Calculated properties

| Formula | Space group | System | Theory | Remark | Result | measured |
|---|---|---|---|---|---|---|
| LiAg2Ge | #225 | - | DFT-PBEsol | - | volume 15.6 Å³ per atom | volume 15.82 Å³/atom (diffraction) |
| NaTa3O8 | Ibam | - | r2SCAN + SOC | - | valence spin splitting 0.00 meV; valence spin splitting coefficient α 0.00 eV Å; conduction spin splitting 0.00 meV; conduction spin splitting coefficient α 0.00 eV Å | - |
| BaHfAs2 | #194 | - | DFT-r2SCAN | - | density of states within about 0.4 eV of the Fermi level 0.135 states/eV per atom | - |
| crystalline AuMo/amorphous ZrO2, interfacial oxygen 4.5 nm⁻² | - | - | r2SCAN with HSE06 band edges | a learned potential made the glass; doubtful | hole barrier 2.856 eV | - |
| Nb3SeCl7 | #156 | - | r2SCAN+rVV10 | - | electron mass (in the ab plane) 6.4 m_e; electron mass (along c) 1.7 m_e | - |
| Rb2Pb2O3 | #199 | - | DFT-r2SCAN | - | energy above hull 0.0 meV/atom; cohesive energy 3.63 eV/atom; density 6.25 g/cm³; formation energy with spin-orbit coupling -1.340 eV/atom | - |
| CaMoO4 | I41/amd | - | DFT-r2SCAN | - | volume 14.9 Å³ per atom | CaMoO4 (I41/a): volume 12.98 Å³/atom (diffraction) |
| C22H24S2 | #2 | P = 2 GPa | rVV10 | - | volume 8.1 Å³ per atom | C22H24S2 (P-1) at ambient pressure: volume 9.79 Å³/atom (300 K, diffraction) |
| film of cubic SrSe (100) on orthorhombic LaOS (201) | - | - | r2SCAN+rVV10 with HSE06 band edges | - | valence offset (film less substrate) -0.173 eV; conduction offset (film less substrate) 0.254 eV | - |
| SrCrSeO6 | #5 | - | DFT-r2SCAN | - | bulk modulus 115 GPa | - |
| TiFe2Co5 | #139 | - | DFT-r2SCAN | - | absorption of a small sphere in water (400 to 700 nm) 8.5 μm²/μm³; absorption of a small sphere in water (700 to 1350 nm) 5.0 μm²/μm³ | - |
| B2PAs | #115 | - | DFT-HSE06 | - | energy of formation -0.29 eV per atom | - |
| cubic InTe (110)/cubic Ca2Nb2O7 (110) | - | - | r2SCAN+rVV10 | - | shortest distance across 2.15 Å; interface dipole 1.10 eV | - |
| Sr2NiN2 | #139 | - | r2SCAN and HSE06 | - | electronic permittivity 5.52; ionic permittivity 9.20; refractive index 2.35; birefringence 0.424; reflectance below the gap 0.162; electronic polarisability 13.0 Å³ per formula unit | - |
| amorphous Sb56Te28Se16 | - | - | r2SCAN+rVV10 | a learned potential made the glass | density 5.890 g/cm³; Young's modulus 24.443 GPa; mean coordination 2.760; mean bond length 2.845 Å; formation energy -0.005 eV/atom | - |
| SrMg2Pt | #63 | (001) surface, terminated by Mg over SrPt | DFT-r2SCAN | - | outer atoms move out from slab middle (Mg) -0.10 Å | - |
| Ti16Ru15Cu | #225 | (210) surface | DFT-r2SCAN | - | surface energy 2.92 J/m² | - |
| MgxZn1−xTe (x = 0.756) | #216 | substitutionally disordered alloy | r2SCAN+rVV10 | - | volume 32.0 Å³ per atom | - |
| Cu3Si2GeP6 | #5 | - | DFT-PBEsol | - | calculated band gap 0.00 eV | - |
| Ag3Ga3SiSe8 | #81 | free holes | HSE06 + SOC | - | highest power factor over relaxation time (300 K) 12 ×10¹⁰ W/(m K² s); highest power factor over relaxation time (600 K) 22 ×10¹⁰ W/(m K² s); highest power factor over relaxation time (900 K) 25 ×10¹⁰ W/(m K² s) | - |
| Mg5NiO6 | #12 | - | r2SCAN+U shifted to the HSE06 gap | - | refractive index at long wavelengths 1.74; electronic permittivity 3.04; refractive index at 589 nm 1.76; birefringence at long wavelengths 0.002; birefringence at 589 nm 0.003; Abbe number 58 | - |
| Ba7PdIr8F48 | #1 | - | DFT-r2SCAN | - | density 6.34 g/cm³; cohesive energy 4.39 eV/atom | - |
| AlSBr | Pca21 | - | r2SCAN+rVV10 | - | energy above hull 0.0 meV/atom; cohesive energy 4.03 eV/atom; density 2.92 g/cm³ | - |
| K2Al2SeS3 | #8 | - | DFT-HSE06 | - | mean distance from Al to its 6 nearest neighbours 2.489 Å | - |
| Mg2NiO3 | #71 | (010) surface, terminated by Mg2NiO3 over Mg2NiO3 | r2SCAN+U | - | outer atoms move out from slab middle (O) 0.01 Å; outer atoms move out from slab middle (Mg) -0.03 Å; outer atoms move out from slab middle (Ni) -0.03 Å | - |
| YHf3 | #194 | - | DFT-r2SCAN | - | permittivity at 633 nm (ε1) 0.89; permittivity at 633 nm (ε2) 24 | - |
| MgZr3Zn2 | #123 | - | DFT-r2SCAN | - | nearest neighbours (Zr–Zn) 2.88 Å; nearest neighbours (Mg–Zr) 3.03 Å | - |
| LiAlB14 | Imma | - | r2SCAN + SOC | - | undoped Seebeck coefficient (900 K) -355 μV/K | - |
| Ba3Au2Zn4 | #12 | - | DFT-r2SCAN | - | nearest neighbours (Zn–Zn) 2.63 Å; nearest neighbours (Au–Zn) 2.68 Å; nearest neighbours (Ba–Zn) 3.46 Å; nearest neighbours (Ba–Au) 3.48 Å | - |
| Cu (111) contact to single-layer BiOCl | - | - | r2SCAN+rVV10 | - | unrelaxed work of separation 0.414 J/m²; spacing 2.67 Å; work function of the contact 4.88 eV; change of vacuum level on adding the sheet -0.491 eV | - |
| Gd3CuSiS7 | #173 | - | DFT-r2SCAN | - | hole mass (in the ab plane) 1.3 m_e; hole mass (along c) 5.0 m_e | - |
| Ba2GeAsN | #11 | - | r2SCAN+rVV10 | - | energy of formation -0.93 eV per atom | - |